WO3 in Pm-3m, +3.6% biaxial strain in the (111) plane by HSE06 => volume 14 Å³/atom; vs measured: unstrained WO3 (P21/c): volume = 13.22 Å³/atom (diffraction)
ZnHfN2 in P3m1 by HSE06 => volume 12 Å³/atom
PdAu2In in P4/mmm by r2SCAN-L => volume 18 Å³/atom
Mo3CrB4 in Amm2 by r2SCAN => volume 10 Å³/atom